Computed values

With PBE, we obtain for Ti2CGa (space group P63/mmc) (at the lattice parameters of Ti2CSn) a D(E) averaged from about 0.2 eV below to about 0.2 eV above E_F of 0.352 states/eV per atom.
With LDA, we obtain for Heusler ScPd2Sn (space group Fm-3m) a D(E) averaged from about 0.2 eV below to about 0.2 eV above E_F of 0.480 states/eV per atom, a Fermi-surface average of v_F of 4.895 10⁵ m/s, an arithmetic mean of the Voigt and Reuss shear moduli of 36.36 GPa, a Hill Young's modulus E_H of 101.2 GPa, a C11 of 172.8 GPa and a C12 of 147.6 GPa.
With PBE, we obtain for HfTi2MoN4 (space group P3m1) (4.5 GPa) a D(E) averaged from about 0.2 eV below to about 0.2 eV above E_F of 0.574 states/eV per atom.
Calculations on the (110) surface of VPdNi (space group Imm2) (4.3 Å film) with PBE yield a D(E) averaged from about 0.2 eV below to about 0.2 eV above E_F of 1.023 states/eV per atom.
With PBE, we obtain for L12 Pt3Sn (4 GPa) a D(E) averaged from about 0.2 eV below to about 0.2 eV above E_F of 0.297 states/eV per atom and a Fermi-surface average of v_F of 3.026 10⁵ m/s.
Calculations on PtGe (space group P63/mmc) with r2SCAN yield a D(E) averaged from about 0.2 eV below to about 0.2 eV above E_F of 0.408 states/eV per atom and a Fermi-surface average of v_F of 8.357 10⁵ m/s.
Experiment gives LaH2 (Fm-3m) a plasma energy of 3.88 eV (film, ellipsometry). Calculations on fluorite-type LaH2 (biaxial ε_∥ = -1%, (001) plane) with r2SCAN yield a D(E) averaged from about 0.2 eV below to about 0.2 eV above E_F of 0.302 states/eV per atom, a Fermi-surface average of v_F of 5.363 10⁵ m/s, a direction-averaged Drude plasma frequency of 3.996 eV, a ħω_p,ab of 4.033 eV, a ħω_p,c of 3.920 eV and a direction-averaged ρλ of 17.21 10⁻¹⁶ Ω m².
Calculations on ordered Si0.5Ge0.25Sn0.25 (space group P3m1) (biaxial ε_∥ = +2.4%, (10-10) plane) with PBE yield a D(E) averaged from about 0.2 eV below to about 0.2 eV above E_F of 0.040 states/eV per atom, a strain energy per atom of 12.01 meV per atom and an average in-plane stress (σ_xx + σ_yy)/2 (tensile > 0) of 3.159 GPa.
Calculations on LiRuAl2 (space group Fm-3m) with r2SCAN yield a D(E) averaged from about 0.2 eV below to about 0.2 eV above E_F of 0.364 states/eV per atom and a Fermi-surface average of v_F of 7.694 10⁵ m/s.
Calculations on hcp Hf (space group P63/mmc) with PBEsol yield a D(E) averaged from about 0.2 eV below to about 0.2 eV above E_F of 0.797 states/eV per atom, a direction-averaged Drude plasma frequency of 4.238 eV, a ħω_p,ab of 4.146 eV, a ħω_p,c of 4.415 eV, a direction-averaged ρλ of 13.61 10⁻¹⁶ Ω m² and a ρλ perpendicular to the c-axis of 15.17 10⁻¹⁶ Ω m².
Calculations on TaMo (space group P4/nmm) with LDA yield a D(E) averaged from about 0.2 eV below to about 0.2 eV above E_F of 0.597 states/eV per atom and a Fermi-surface average of v_F of 7.191 10⁵ m/s.
Calculations on InTe (space group Fm-3m) with PBEsol yield a D(E) averaged from about 0.2 eV below to about 0.2 eV above E_F of 0.452 states/eV per atom, a Fermi-surface average of v_F of 10.26 10⁵ m/s, a direction-averaged Drude plasma frequency of 6.888 eV and a direction-averaged ρλ of 11.61 10⁻¹⁶ Ω m².
Calculations on TiTaW2 (space group P4/mmm) with LAK yield a D(E) averaged from about 0.2 eV below to about 0.2 eV above E_F of 1.218 states/eV per atom and a Fermi-surface average of v_F of 4.822 10⁵ m/s.
With PBEsol, we obtain for ScPt (space group Pm-3m) (at the lattice parameters of ScRu) a D(E) averaged from about 0.2 eV below to about 0.2 eV above E_F of 0.592 states/eV per atom, a Fermi-surface average of v_F of 7.545 10⁵ m/s, a direction-averaged Drude plasma frequency of 7.820 eV and a direction-averaged ρλ of 6.462 10⁻¹⁶ Ω m².
With PBEsol, we obtain for YRh3Al (space group Pm-3m) a D(E) averaged from about 0.2 eV below to about 0.2 eV above E_F of 0.902 states/eV per atom, an arithmetic mean of the Voigt and Reuss shear moduli of 38.97 GPa, a Hill Young's modulus E_H of 106.6 GPa, a C11 of 304.8 GPa, a C12 of 49.48 GPa and a C44 of 12.42 GPa.
With optB88-vdW, we obtain for B2 CoAl (space group Pm-3m) (uniaxial strain ∥ [001]: +2%) a D(E) averaged from about 0.2 eV below to about 0.2 eV above E_F of 0.430 states/eV per atom, a strain energy per atom of 3.058 meV per atom and a uniaxial stress (tension positive) of 3.689 GPa.
With WC, we obtain for TiAg2In (space group Fm-3m) a D(E) averaged from about 0.2 eV below to about 0.2 eV above E_F of 0.587 states/eV per atom and a Fermi-surface average of v_F of 3.791 10⁵ m/s.
Calculations on AuSn3 (space group Pm-3m) (at the lattice parameters of AuCu3) with r2SCAN yield a D(E) averaged from about 0.2 eV below to about 0.2 eV above E_F of 0.280 states/eV per atom and a Fermi-surface average of v_F of 13.14 10⁵ m/s.
Calculations on Heusler HfPd2Al (space group Fm-3m) with PBEsol yield a D(E) averaged from about 0.2 eV below to about 0.2 eV above E_F of 0.588 states/eV per atom and a Fermi-surface average of v_F of 4.752 10⁵ m/s.
With r2SCAN, we obtain for SrZn2Ge2 (space group I4/mmm) (biaxial ε_∥ = +2%, (001) plane) a D(E) averaged from about 0.2 eV below to about 0.2 eV above E_F of 0.180 states/eV per atom, a strain energy per atom of 5.124 meV per atom and an average in-plane stress (σ_xx + σ_yy)/2 (tensile > 0) of 2.108 GPa.
With r2SCAN, we obtain for L12 ScAl3 ((111) in-plane biaxial strain of +2.4%, no out-of-plane cell relaxation) a D(E) averaged from about 0.2 eV below to about 0.2 eV above E_F of 0.326 states/eV per atom, a Fermi-surface average of v_F of 7.291 10⁵ m/s, a direction-averaged Drude plasma frequency of 5.785 eV, a ħω_p,ab of 5.780 eV, a ħω_p,c of 5.795 eV and a direction-averaged ρλ of 13.49 10⁻¹⁶ Ω m².
Calculations on InCu (space group P4/nmm) (at the lattice parameters of TiCu) with r2SCAN yield a D(E) averaged from about 0.2 eV below to about 0.2 eV above E_F of 0.273 states/eV per atom and a Fermi-surface average of v_F of 10.21 10⁵ m/s.
When Si (Fd-3m) is measured, the shear modulus is 66.5 GPa and the Young's modulus is 170 GPa (single crystal, LSI chip). Calculations on beta-tin Si (space group I41/amd) with PBEsol yield a D(E) averaged from about 0.2 eV below to about 0.2 eV above E_F of 0.352 states/eV per atom, a Fermi-surface average of v_F of 12.84 10⁵ m/s, an arithmetic mean of the Voigt and Reuss shear moduli of 54.40 GPa, a Hill Young's modulus E_H of 141.1 GPa, a C11 of 170.4 GPa and a C12 of 113.2 GPa.
With PBEsol, we obtain for the (110) TiNbGe4 surface (space group F222) (d_slab = 4.4 Å) a D(E) averaged from about 0.2 eV below to about 0.2 eV above E_F of 0.519 states/eV per atom.
In the lab, unstrained K (Im-3m) shows a plasma energy of 3.84 eV (300 K, extrapolated from infrared, Drude fit from infrared). Calculations on K (space group Im-3m) (uniaxial strain ∥ [110]: -2%) with LDA yield a D(E) averaged from about 0.2 eV below to about 0.2 eV above E_F of 0.661 states/eV per atom, a Fermi-surface average of v_F of 8.677 10⁵ m/s, a direction-averaged Drude plasma frequency of 4.701 eV, a direction-averaged ρλ of 19.15 10⁻¹⁶ Ω m², a strain energy per atom of 0.218 meV per atom and a uniaxial stress (tension positive) of -0.103 GPa.
Calculations on Li2AuSn (space group F-43m) with TPSS yield a D(E) averaged from about 0.2 eV below to about 0.2 eV above E_F of 0.254 states/eV per atom and a Fermi-surface average of v_F of 10.61 10⁵ m/s.
Calculations on PbAl2C2 (space group P-3m1) with PBEsol yield a D(E) averaged from about 0.2 eV below to about 0.2 eV above E_F of 0.222 states/eV per atom.
With r2SCAN, we obtain for gamma-TiAl (uniaxial strain ∥ [110]: -2.4%) a D(E) averaged from about 0.2 eV below to about 0.2 eV above E_F of 0.803 states/eV per atom, a Fermi-surface average of v_F of 4.080 10⁵ m/s, a direction-averaged Drude plasma frequency of 5.072 eV, a direction-averaged ρλ of 8.980 10⁻¹⁶ Ω m², a strain energy per atom of 3.685 meV per atom and a uniaxial stress (tension positive) of -2.750 GPa.
Calculations on ε-TiH2 (space group I4/mmm) with r2SCAN+rVV10 yield a D(E) averaged from about 0.2 eV below to about 0.2 eV above E_F of 0.320 states/eV per atom.
With r2SCAN, we obtain for TiSe (space group P-6m2) (at the lattice parameters of TiS) a D(E) averaged from about 0.2 eV below to about 0.2 eV above E_F of 0.159 states/eV per atom and a Fermi-surface average of v_F of 2.803 10⁵ m/s.
Calculations on ScAuSi (space group P-6m2) (biaxial ε_∥ = -1.5%, (0001) plane) with PBEsol (remark: doubtful: the average over energy may be far from the value at the Fermi level itself, and can even change the other way) yield a D(E) averaged from about 0.2 eV below to about 0.2 eV above E_F of 0.362 states/eV per atom.
With BLYP, we obtain for AgAl (space group P3m1) (remark: doubtful) a D(E) averaged from about 0.2 eV below to about 0.2 eV above E_F of 0.285 states/eV per atom and a Fermi-surface average of v_F of 8.904 10⁵ m/s.